Li2TlIO6 [R3] by DFT (r2SCAN) => m<sub>h</sub>* (ab plane) 3.0 m₀, effective mass of holes in the c direction 2.4 m₀
Bi6Cu3S10I [Pnma] by revPBE => E<sub>form</sub> -0.27 eV/atom
ScCm2NbO7 [Imma] by DFT (r2SCAN) => calculated band gap in the presence of spin-orbit coupling 2.12 eV
Fm-3m Ag(100) on Pm-3m FeRh(100), fit 3 by r2SCAN+rVV10 => interfacial work of separation 3.36 J/m^2, shortest film–substrate distance 2.84 Å, contact potential difference -0.111 eV
Nb2 Pt1 S4 Se2 [#12] by r2SCAN+rVV10 => volume 20.3 A^3/atom
Au1 In1 Zr2 [#123] by DFT (r2SCAN) => zirconium 4d occupation number per atom 3.1, mean energy of the filled zirconium 4d states measured from the Fermi level -1.85 eV, gold 5d occupation number per atom 9.5, mean energy of the filled gold 5d states measured from the Fermi level -5.22 eV, indium 5s occupation number per atom 1.1, mean energy of the filled indium 5s states measured from the Fermi level -6.15 eV
ilmenite-type ZnSnO3 [R-3], Hf substituting for Zn, 1 in 8 by hybrid DFT (HSE06) => calculated largest energy gap near the Fermi level 2.152 eV, calculated E<sub>gap</sub> (HOMO-LUMO) 1.610 eV [measured: undoped ZnSnO3 (R-3): optical gap = 3.7 eV (at an unstated temperature, by optical absorption)]
Pd1 Si1 Ti1 [#11] by DFT (r2SCAN) => E<sub>form</sub> -0.86 eV/atom